Computed values

Crystal & Space group & Case & Functional & Remark & Result & measured \\
\hline
SnPdSc4O & Cmcm & - & r²SCAN & - & plasma energy 1.29 eV; v_F,rms 1.73 ×10⁵ m/s; resistivity–mean free path product (ρλ) 56.8 ×10⁻¹⁶ Ω m²; ω_p,min 0.91 eV; maximum plasma energy ħω_p 1.50 eV; resistivity scaling figure of merit ρλ for the best axis 43.0 ×10⁻¹⁶ Ω m² & - \\
ScBi2K3Te6 & C2/m & - & r2SCAN+rVV10 & - & K 3p electron count per atom (filled states) 6.0; occupied K 3p band center relative to the valence band maximum -13.75 eV; Bi 6s electron count per atom (filled states) 2.0; occupied Bi 6s band center relative to the valence band maximum -10.26 eV; Bi 6p electron count per atom (filled states) 2.5; Sc 3d electron count per atom (filled states) 1.6 & - \\
NiY2Si3 & P6/mmm & - & r²SCAN & - & electronic density of states at the Fermi level N(E_F) 0.37 per eV per atom & - \\
Sn4IrNi3La2 & P-4m2 & - & r²SCAN & - & (ρλ)_max (worst transport axis) 24.3 ×10⁻¹⁶ Ω m²; degree of spin polarization of the current 7 % & - \\
WSb2O6 & P21 & - & r²SCAN & - & single-crystal elastic constant C46 0.9 GPa & - \\
LaBN2 & R-3m & - & PET-MAD-S 1.6 (machine-learned potential) & - & volume 17 Å3/atom & LaBN2 (P-1): volume 12.64 Å³/atom (diffraction) \\
AuBa3 & P4/mmm & - & r²SCAN & - & Ba 5p electron count per atom (filled states) 6.0; Ba 5p-band center vs. E_F (occupied states) -14.57 eV; Au 5d electron count per atom (filled states) 9.8; Au 5d-band center vs. E_F (occupied states) -4.48 eV & - \\
Al6Ge5 & R-3c & - & r²SCAN & - & conduction band edge slope dE_c/dT at room temperature with fixed lattice parameters -0.25 meV/K; fixed-lattice zero-point renormalisation of the conduction band edge -40 meV; conduction band edge shift at room temperature (fixed lattice) -94 meV & - \\
greenockite (CdS) & - & based on the r²SCAN-rVV10 crystal structure & GLLB-SC & - & theoretical energy band gap 2.5 eV & band gap 2.4 eV (greenockite) \\
CuTi4Si4 & C2/m & - & HSEsol & - & density of states N(E) averaged over approximately E_F ± 0.4 eV 0.338 states/eV per atom & - \\
a-Si0.922N0.078:H (10 at.% H, ρ = 2.344 g/cm³) & - & - & r2SCAN+rVV10 & a learned potential made the glass & harmonic specific heat at 500 K 0.889 J/g·K; harmonic specific heat at 600 K 0.920 J/g·K & - \\
Zn2Mn3O8 & P63mc & - & r2SCAN+U shifted to the HSE06 gap & - & photon energy at which the direct absorption coefficient reaches 1 μm⁻¹ 3.13 eV; theoretical blueshift of the absorption onset from the bandgap 0.30 eV; photon energy at which the direct absorption coefficient reaches 10 μm⁻¹ 3.60 eV; α_direct at λ = 589 nm 0.00 per μm; ideal PCE at 0.5 μm absorber thickness (direct transitions only) 3.1 % & - \\
InMgRbCl6 & P312 & - & r2SCAN+rVV10 & - & minimum Mg–Cl interatomic distance 2.50 angstrom; minimum In–Cl interatomic distance 2.53 angstrom; minimum Rb–Cl interatomic distance 3.24 angstrom & - \\
NbLi7O6 & R3 & biaxial ε_∥ = +1%, (11-20) plane & HSE06@PBE & - & theoretical energy band gap 5.8 eV & - \\
RaSrPdO2F2 & I4mm & - & r²SCAN & - & heat of formation -2.7 eV/atom & - \\
r-BN & - & at T = 300 K & r2SCAN+rVV10 & - & frequency ω at which the normalized cumulative κ_L reaches 50% 347 cm-1; frequency ω at which the normalized cumulative κ_L reaches 90% 726 cm-1 & - \\